Computed values

Within OFR2, Ge2 Se1 Sn1 Te2 [P-3m1, No. 164] ((11-20) in-plane biaxial strain of +2%) is found to have a density of states N(E) averaged over approximately EF ± 0.2 eV of 0.027 states/eV per atom.

Within r2SCAN, Au1 Hf1 [Pmma, No. 51] is found to have a density of states N(E) averaged over approximately EF ± 0.2 eV of 0.968 states/eV per atom, an average band velocity magnitude at EF of 3.609 10⁵ m/s, an isotropically averaged Drude plasma energy of 4.755 eV and an orientationally averaged ρλ figure of merit of 9.933 10⁻¹⁶ Ω m².

Ge2 Mn2 Yb1 [I4/mmm, No. 139] ((001) in-plane biaxial strain of +0.8%) was studied in r2SCAN (remark: not the ground state; 4f moments left out), where its density of states N(E) averaged over approximately EF ± 0.2 eV equals 0.386 states/eV per atom, its electron spin polarization in an energy window around EF equals 2.65 %, its largest local spin magnetic moment μ_spin equals 3.853 μB, its E_strained − E_unstrained equals 0.770 meV atom⁻¹ and its mean in-plane normal stress in the tension-positive convention equals 0.988 GPa. Measurements on unstrained Ge2 Mn2 Yb1 (I4/mmm) find an ordered moment of 3.03 μB (powder, for Mn, 10 K, neutron diffraction).

Within rev-vdW-DF2+SOC, K2ZnCoH6 [P-3m1] is found to have a density of states N(E) averaged over approximately EF ± 0.2 eV of 0.274 states/eV per atom, a largest local spin magnetic moment μ_spin of 0.355 μB and a maximum on-site orbital magnetic moment (absolute value) of 0.015 μB.

Within vdW-DF-cx, Ag5 Cd2 [P-1, No. 2] (same cell size and shape as Ag5Zn2) is found to have a density of states N(E) averaged over approximately EF ± 0.2 eV of 0.269 states/eV per atom.

Within BLYP, F6 Hg1 Na3 [R3, No. 146] (at a pressure of 16 GPa) (remark: doubtful: the average over energy may be far from the value at the Fermi level itself, and can even change the other way) is found to have a density of states N(E) averaged over approximately EF ± 0.2 eV of 0.934 states/eV per atom.

Cu1 Pd2 Sn1 [Fm-3m, No. 225] was studied in SCAN, where its density of states N(E) averaged over approximately EF ± 0.2 eV equals 0.371 states/eV per atom and its average band velocity magnitude at EF equals 9.538 10⁵ m/s.

Within r2SCAN, N1 Sc2 Sn1 [P63/mmc, No. 194] is found to have a density of states N(E) averaged over approximately EF ± 0.2 eV of 0.310 states/eV per atom.

Within LDA+U, GdCoIn5 [P4/mmm] is found to have a density of states N(E) averaged over approximately EF ± 0.2 eV of 0.347 states/eV per atom, an electron spin polarization in an energy window around EF of -1.51 % and a largest local spin magnetic moment μ_spin of 6.939 μB.

In1 Mn1 P1 [P4/nmm, No. 129] was studied in SOGGA, where its density of states N(E) averaged over approximately EF ± 0.2 eV equals 0.860 states/eV per atom.

Ru3 Ti1 [P63/mmc, No. 194] (same cell size and shape as MoRu3) was studied in PBEsol (remark: doubtful), where its density of states N(E) averaged over approximately EF ± 0.2 eV equals 1.204 states/eV per atom.

Al1 Nb1 Ti1 [P63/mmc, No. 194] (sheared by +3.6% between the [11-20] and [1-100] axes) was studied in HSE06, where its density of states N(E) averaged over approximately EF ± 0.2 eV equals 0.293 states/eV per atom, its E_strained − E_unstrained equals 6.290 meV atom⁻¹ and its shear stress equals 3.410 GPa.

Within vdW-DF3-opt2, Al3 Mo1 [P63/mmc, No. 194] is found to have a density of states N(E) averaged over approximately EF ± 0.2 eV of 0.734 states/eV per atom.

TiTaGaC [P-3m1] (-3% biaxial strain in the (0001) plane) was studied in r2SCAN, where its density of states N(E) averaged over approximately EF ± 0.2 eV equals 0.246 states/eV per atom, its E_strained − E_unstrained equals 30.54 meV atom⁻¹ and its mean in-plane normal stress in the tension-positive convention equals -12.51 GPa.

Au1 La1 Si1 Zn2 [Imm2, No. 44] was studied in HSE06, where its density of states N(E) averaged over approximately EF ± 0.2 eV equals 0.301 states/eV per atom.

the ordered InP0.2As0.8 (001) surface [I4/mmm, No. 139] (film 14.0 angstroms in thickness) was studied in r2SCAN, where its density of states N(E) averaged over approximately EF ± 0.2 eV equals 0.518 states/eV per atom.

Within r2SCAN, MgLuCu2 [Cmcm] is found to have a density of states N(E) averaged over approximately EF ± 0.2 eV of 0.482 states/eV per atom and a total energy with respect to the Fm-3m structure of 58.83 meV atom⁻¹.

Within LDA, Ag1 Ga2 Pt2 [P-3m1, No. 164] is found to have a density of states N(E) averaged over approximately EF ± 0.2 eV of 0.332 states/eV per atom.

Within r2SCAN, Nb1 Pd2 V1 [P4/mmm, No. 123] (same cell size and shape as TaNbPd2) is found to have a density of states N(E) averaged over approximately EF ± 0.2 eV of 0.972 states/eV per atom and an average band velocity magnitude at EF of 3.763 10⁵ m/s.

Co1 Ti1 [Pm-3m, No. 221] (uniaxially strained by -3.6% along [111], zero transverse strain) was studied in PBEsol+SOC, where its density of states N(E) averaged over approximately EF ± 0.2 eV equals 1.188 states/eV per atom and its maximum on-site orbital magnetic moment (absolute value) equals 0.021 μB.

Within r2SCAN, Ag1 Cu1 Ti1 [I4mm, No. 107] is found to have a density of states N(E) averaged over approximately EF ± 0.2 eV of 0.392 states/eV per atom, an average band velocity magnitude at EF of 3.962 10⁵ m/s, an electron spin polarization in an energy window around EF of 36.97 % and a largest local spin magnetic moment μ_spin of 0.517 μB.

Hf3 Rh2 Ta1 [P4/mmm, No. 123] was studied in vdW-DF2, where its density of states N(E) averaged over approximately EF ± 0.2 eV equals 0.735 states/eV per atom.

GaIn3As4 [P2/m] (at 6 GPa) was studied in r2SCAN, where its density of states N(E) averaged over approximately EF ± 0.2 eV equals 0.325 states/eV per atom.

Within PBEsol, Co1 Si1 Sn1 [P21/m, No. 11] is found to have a density of states N(E) averaged over approximately EF ± 0.2 eV of 0.366 states/eV per atom, a Hill shear modulus of 46.73 GPa, an E_VRH of 124.6 GPa, a ν_VRH of 0.333, a vL (polycrystal) of 5.038 km/s and a polycrystalline shear wave velocity of 2.521 km/s.